Simulation summary

Compound & Symmetry & System & Method & ΔG_pbx (pH 7, 1.23 V) [eV per atom] & Dissolved plus gaseous atom fraction on an O- and H-free basis (pH = 7, E = 1.23 V) [%] \\
\hline
ordered Ga0.5Al0.5BO3 & R-3, No. 148 & pH: 7 & a Pourbaix diagram (r2SCAN, with tabulated energies of ions and oxides) & 0.08 & 50 \\